* C8H9N3O [P-1]: r2SCAN+rVV10 shear modulus G 6.7 GPa, elastic modulus (E) 17.3 GPa, Poisson's ratio 0.29, crystallographic density Dx 1.44 g cm⁻³, incompressibility K 12.6 GPa, universal anisotropy index A^U 6.2
* MgCo2In5 [P42/m]: DFT-r2SCAN shear modulus G 49.2 GPa, elastic modulus (E) 123 GPa, Poisson's ratio 0.25, crystallographic density Dx 7.39 g cm⁻³, incompressibility K 81.2 GPa, universal anisotropy index A^U 0.49
* CaPd2P2 [I4/mmm]: r2SCAN+rVV10 shear modulus G 54 GPa, elastic modulus (E) 141 GPa
* Ba2YFeO5 [P21/c]: r2SCAN+U shear modulus G 41.4 GPa, elastic modulus (E) 106 GPa, Poisson's ratio 0.28, crystallographic density Dx 5.51 g cm⁻³, incompressibility K 72.5 GPa, universal anisotropy index A^U 0.84
* Pt5CuAs [P4/mmm]: r2SCAN+rVV10 shear modulus G 70 GPa, elastic modulus (E) 190 GPa
* AlF3 [Cmmm]: DFT-r2SCAN shear modulus G 49.1 GPa, elastic modulus (E) 125 GPa, Poisson's ratio 0.27, crystallographic density Dx 2.81 g cm⁻³, incompressibility K 78.7 GPa, universal anisotropy index A^U 2.1 [experimental value: AlF3 (R-3c): bulk modulus 53.06 GPa (powder, 295 K, diamond-anvil X-ray diffraction); AlF3 (trigonal, R-3c): density 3.1 g/cm³]
* Y6C2NS3 [C2/m]: DFT-r2SCAN shear modulus G 82.6 GPa, elastic modulus (E) 200 GPa, Poisson's ratio 0.21, crystallographic density Dx 4.98 g cm⁻³, incompressibility K 116 GPa, universal anisotropy index A^U 0.15
* ZnNi2O4 [I41/a]: DFT-r2SCAN shear modulus G 69 GPa, elastic modulus (E) 185 GPa
* Ba4BiSbO [Cmcm]: r2SCAN+rVV10 shear modulus G 21.8 GPa, elastic modulus (E) 54.6 GPa, Poisson's ratio 0.25, crystallographic density Dx 5.83 g cm⁻³, incompressibility K 36.5 GPa, universal anisotropy index A^U 0.17
* AuZn [I41/amd]: DFT-r2SCAN shear modulus G 32.8 GPa, elastic modulus (E) 91.2 GPa, Poisson's ratio 0.39, crystallographic density Dx 13.9 g cm⁻³, incompressibility K 136 GPa, universal anisotropy index A^U 1.9 [experimental value: AuZn (Pm-3m): bulk modulus 138.4 GPa (single crystal, from measured elastic constants)]
* LiMg3AlTeSe4 [R-3m]: r2SCAN+rVV10 shear modulus G 22 GPa, elastic modulus (E) 56 GPa
* BiInS2 [R-3m]: r2SCAN+rVV10 shear modulus G 23 GPa, elastic modulus (E) 58 GPa
* Sc3Ni2PdGa3 [P-62m]: DFT-r2SCAN shear modulus G 47.7 GPa, elastic modulus (E) 126 GPa, Poisson's ratio 0.32, crystallographic density Dx 6.54 g cm⁻³, incompressibility K 119 GPa, universal anisotropy index A^U 0.87
* Zr2NiAl [P-1]: DFT-r2SCAN shear modulus G 40.7 GPa, elastic modulus (E) 110 GPa, Poisson's ratio 0.35, crystallographic density Dx 6.22 g cm⁻³, incompressibility K 123 GPa, universal anisotropy index A^U 1.8
* AcInTe [P4/nmm]: DFT-PBEsol shear modulus G 18 GPa, elastic modulus (E) 48 GPa
* AlCrO3 [P63/mmc]: DFT-r2SCAN shear modulus G 121 GPa, elastic modulus (E) 309 GPa
* La6PtSe3S2 [C2/m]: r2SCAN+rVV10 shear modulus G 35.3 GPa, elastic modulus (E) 91.7 GPa, Poisson's ratio 0.30, crystallographic density Dx 6.76 g cm⁻³, incompressibility K 76.0 GPa, universal anisotropy index A^U 1.2
* Pd3CuGa [Cmcm]: DFT-r2SCAN shear modulus G 52 GPa, elastic modulus (E) 142 GPa
* Sr2PdAu3 [Pmm2]: DFT-r2SCAN shear modulus G 17.9 GPa, elastic modulus (E) 48.8 GPa, Poisson's ratio 0.36, crystallographic density Dx 9.64 g cm⁻³, incompressibility K 52.2 GPa, universal anisotropy index A^U 1.1
* ordered Ga0.5Al0.5BO3 [R-3]: DFT-r2SCAN shear modulus G 134 GPa, elastic modulus (E) 334 GPa, Poisson's ratio 0.25, crystallographic density Dx 4.32 g cm⁻³, incompressibility K 214 GPa, universal anisotropy index A^U 0.45
* Co4Al5Si [P3m1]: DFT-r2SCAN shear modulus G 96 GPa, elastic modulus (E) 238 GPa
* Nb4ZnGeC2 [P-6m2]: DFT-r2SCAN shear modulus G 92.6 GPa, elastic modulus (E) 237 GPa, Poisson's ratio 0.28, crystallographic density Dx 7.66 g cm⁻³, incompressibility K 180 GPa, universal anisotropy index A^U 0.48
* Ta3Re2C3 [I4/mmm]: DFT-r2SCAN shear modulus G 211.9 GPa, elastic modulus (E) 529 GPa
* Cd3TeS2 [Fdd2]: r2SCAN+rVV10 shear modulus G 15.2 GPa, elastic modulus (E) 41.8 GPa, Poisson's ratio 0.37, crystallographic density Dx 5.25 g cm⁻³, incompressibility K 54.6 GPa, universal anisotropy index A^U 1.3